First-principles data

At the hybrid DFT (HSE06) level, LaLuO3 (space group P3m1, No. 156) shows a theoretical direct band gap of 6.061 eV. In the lab, LaLuO3 (Pnma) shows an optical gap of 5.6 eV (at an unstated temperature, on a single crystal).
According to GW (G0W0 from PBEsol), O4Ru (space group C2/c, No. 15) (+2% biaxial strain in the (001) plane, other dimensions held) has a theoretical direct band gap of 4.981 eV.
According to PBEsol+D3(BJ), BrClFH3Pb (space group Pnma, No. 62) has a theoretical direct band gap of 2.540 eV.
According to DFT (LDA), O2S2Sb4SeTe (space group Cm, No. 8) (-1% uniaxial strain along [010]) has a theoretical direct band gap of 0.557 eV.
At the DFT (PBEsol) level, NaRb2TlF6 (space group R-3) shows a theoretical direct band gap of 3.728 eV.
According to N12-SX, the (100) face of Cd2SSe (space group Pmmn, No. 59) (3.9 Å film) has a theoretical direct band gap of 1.857 eV.
According to r2SCAN+D4, CdCl2H2MgO2 (space group P3m1, No. 156) has a theoretical direct band gap of 3.781 eV.
At the mTASK level, SSe5SiSn2 (space group P3m1, No. 156) shows a theoretical direct band gap of 1.689 eV.
At the GW (G0W0 from r2SCAN) level, SSe2Zn3 (space group I-4m2, No. 119) shows a theoretical direct band gap of 2.844 eV.
According to GLLB-SC, 2H beta-GaSe has a theoretical direct band gap of 1.880 eV. In experiments on it, the smallest direct gap is 1.97 eV (powder, diffuse reflectance).
According to revM11, Rb2Ga2As2O (space group C2/m) (on the lattice of Rb2In2As2O) has a theoretical direct band gap of 5.054 eV and a median optical transition energy E_med of 8.867 eV.
According to hybrid DFT (HSE06), AsGa2In2P2Sb (space group P2, No. 3) has a theoretical direct band gap of 0.612 eV.
At the hybrid DFT (HSE06) level, Ag3S4TlZr (space group P-43m, No. 215) (+1% biaxial strain in the (001) plane) shows a theoretical direct band gap of 3.435 eV, a hole eff. mass (directional harmonic avg.) of 0.821 mₑ, a strain energy of 0.910 meV atom⁻¹ and a ⟨σ_∥⟩ (tension positive) of 0.575 GPa.
At the DFT (r2SCAN) level, CdPbS3Sn (space group P3m1, No. 156) shows a theoretical direct band gap of 0.738 eV.
According to DSH, BrClGe (space group C2/m, No. 12) (at 4 GPa) has a theoretical direct band gap of 3.321 eV.
At the DFT (LDA) level, AsF6NS2 (space group C2/m, No. 12) shows a theoretical direct band gap of 2.596 eV.
According to M06-2X, Al2AsGa4Sb5 (space group C2, No. 5) (+0.5% biaxial strain in the (001) plane) has a theoretical direct band gap of 3.377 eV.
At the rMS-RPBEl level, CdZn6S7 (space group R3m) (+5.4% shear strain between [11-20] and [0001]) shows a theoretical direct band gap of 1.967 eV.
At the GW (G0W0 from PBEsol) level, NY (space group P6_3/mmc, No. 194) (+4.5% shear strain between [1-100] and [11-20]) shows a theoretical direct band gap of 1.853 eV. In experiments on unstrained NY (Fm-3m), the smallest direct gap is 1.45 eV (powder, optical absorption edge).
According to MN12-SX, Al2As3B (space group P3m1, No. 156) (at 1.5 GPa) has a theoretical direct band gap of 1.271 eV.
At the hybrid DFT (HSE06) level, Mg2SnTe3 (space group P-3m1, No. 164) (remark: doubtful: the gap is so narrow that the bands may be crossed or inverted) shows a theoretical direct band gap of 1.349 eV.
At the hybrid DFT (HSE06) level, PbS2Sn (space group P6_3mc, No. 186) shows a theoretical direct band gap of 1.958 eV.
According to hybrid DFT (HSE06), AuCsF6Zr (space group C2, No. 5) has a theoretical direct band gap of 3.637 eV.
At the r2SCAN+D3(BJ) level, F5I (space group Cmc2_1, No. 36) (+3% biaxial strain in the (001) plane, other dimensions held) shows a theoretical direct band gap of 5.377 eV.
At the evGW0@r2SCAN level, orthorhombic BaCu2Se2 (+2.4% biaxial strain in the (001) plane) shows a theoretical direct band gap of 1.253 eV. As measured, unstrained BaCu2Se2 (Pnma) has a band gap of 1.63 eV (diffuse reflectance).
According to B3LYP, alpha-Bi2O3 (+1.6% biaxial strain in the (001) plane) has a theoretical direct band gap of 4.039 eV. Experiment gives unstrained Bi2O3 (β, tetragonal, P-421c) a band gap of 2.58 eV.
According to HSE06+D3, In2Se2BrI (space group Cm) has a theoretical direct band gap of 2.332 eV.
According to HSE06+D3, H4GeNCl3 (space group R3) (at 1 GPa) has a theoretical direct band gap of 2.972 eV.
According to hybrid DFT (HSE06), chalcopyrite BCuSe2 (-4.5% biaxial strain in the (001) plane) has a theoretical direct band gap of 2.837 eV, a median optical transition energy E_med of 6.346 eV, a strain energy of 33.40 meV atom⁻¹ and a ⟨σ_∥⟩ (tension positive) of -7.347 GPa.
According to DFT (LDA), CaSeTe3Zn3 (space group R3m, No. 160) (at 4 GPa) has a theoretical direct band gap of 1.637 eV.
At the TASK level, BeSe2Zn (space group P3m1, No. 156) (-1.5% uniaxial strain along [0001]) shows a theoretical direct band gap of 3.952 eV.
At the revPBE0 level, Mg3S2Se4Zn3 (space group Cm, No. 8) (+2% uniaxial strain along [010]) shows a theoretical direct band gap of 3.749 eV.